Calculated properties

CaMgAg4In2 [#166] by r2SCAN -> calculated energy band gap 0.00 eV
NaLiZnTe2 [P3m1], +1.5% biaxial strain in the (0001) plane by PBEsol -> V/N 26.0 A^3/atom
BiTaO4 [#15] by HSE06 (remark: without LO-TO splitting) -> highest phonon wavenumber at q = 0 (without LO–TO splitting) 915 cm⁻¹
CaSeO3 [#62] by r2SCAN -> root-mean-square displacement of oxygen atoms along a at 298 K 0.113 Å, b-axis RMS displacement of O at 298 K 0.103 Å, √⟨u_c²⟩ of O at 298 K 0.099 Å
RbLuZnS3 [#63] by r2SCAN -> r2SCAN Eg w/o SOC 3.07 eV
Bi6WO12 [#148] by HSE06, of the electrons alone, at long wavelengths -> optical anisotropy Δn 0.050, refractive index 2.316
B1 PbTe, +2.4% uniaxial deformation along [111] by GFN1-xTB (tight binding) -> lowest zone-centre optic mode frequency (negative when imaginary) -46.35 cm⁻¹
Mg5Ag4Zn2 [#2] by r2SCAN (remark: metallic, and in good metals electrons carry most of the heat) -> B/G ratio 2.63, longitudinal wave speed cL 4.16 km/s, sound velocity vT (shear mode) 2.09 km/s, average sound velocity 2.35 km/s, Debye temperature 268 K, minimum phonon thermal conductivity 0.68 W/m·K
Bi2GeO5 [Cmc21], In on Ge's site by the study of a defect in HSE06 (with r2SCAN's lattice and size correction) -> EC − ED (HSE06) 3.27 eV, defect acceptor charge transition level (CTL) relative to EV from the HSE06 hybrid functional 0.55 eV, HSE06 energy separation between the deepest defect level and the nearest band edge 0.55 eV
wolframite-type ScTaO4, +2% uniaxial deformation along [100] by PBEsol (remark: without LO-TO splitting) -> highest phonon wavenumber at q = 0 (without LO–TO splitting) 808 cm⁻¹
P63/mmc Ti3Al(10-10) on I41/amd ZrSiO4(110) by r2SCAN+rVV10 -> d_min (film–substrate) 1.98 Å, dipole potential step across the interface 0.09 eV
La4GeBi [#11] by r2SCAN -> V/N 32.2 A^3/atom
Mg2B24C(001) surface [#118], top layer a half layer of B, then 10 B, from the bulk band edges by HSE06 -> E_vac − E_CBM 2.99 eV
Ti5Rh4Ga [#123] by r2SCAN -> 450 nm reflectance 46 %, 550 nm reflectance 45 %, 633 nm reflectance 49 %, 650 nm reflectance 49 %
chalcopyrite CdSiSb2, C_{Sb} center, under the most favorable growth conditions for the defect by r2SCAN+rVV10 with HSE06 band edges -> defect formation energy at the valence band maximum (q = 0) 2.92 eV, defect formation energy at the valence band maximum (q = -1) 2.94 eV
Na3AcNp2Te6 [#12] by r2SCAN+rVV10 -> formation energy relative to the convex hull 3 meV atom⁻¹, crystal binding energy relative to isolated atoms 4.11 eV atom⁻¹, ρ 6.26 g cm⁻³, SOC-corrected formation energy -1.398 eV atom⁻¹
RbMgSnTe3 [#11] by r2SCAN+rVV10 -> Rb 4p PDOS per atom integrated over occupied states 6.0, occupied Rb 4p band center relative to the Fermi level -11.67 eV, Sn 5s PDOS per atom integrated over occupied states 1.7, occupied Sn 5s band center relative to the Fermi level -6.54 eV, Sn 5p PDOS per atom integrated over occupied states 2.1, Te 5s PDOS per atom integrated over occupied states 1.8
TiMn2 [#227], noncollinear tetrahedral spin configuration by PBEsol -> V/N 12.2 A^3/atom; vs measured: TiMn2 (P63/mmc): volume 13.38 Å³/atom (diffraction)
SrAlGaS4 [#23] by r2SCAN -> V/N 23.7 A^3/atom
BAl2P2As [#156] by r2SCAN -> V/N 18.3 A^3/atom
MgTiZnGa [#47] by PBEsol -> lowest zone-centre optic mode frequency (negative when imaginary) 129.0 cm⁻¹, electron-phonon coupling strength λ 0.179, electronic MFP λe (T = 300 K) 11.66 nm
Li7SbAs4 [C2/c] by r2SCAN -> mean atoms-in-molecules (AIM) charge on Li 0.87 e, mean atoms-in-molecules (AIM) charge on Sb 0.52 e, mean atoms-in-molecules (AIM) charge on As -1.65 e
La2SnO5 [#62], negative charge carriers (e⁻) by HSE06 + SOC -> thermopower at 300 K for a doping level of 1e+18 cm⁻³ -391 μV/K, thermopower at 300 K for a doping level of 1e+19 cm⁻³ -202 μV/K, thermopower at 300 K for a doping level of 1e+20 cm⁻³ -63 μV/K
Ba2NdMoO6 [#2] by HSE06 (remark: 4f levels left out) -> calculated energy band gap 1.26 eV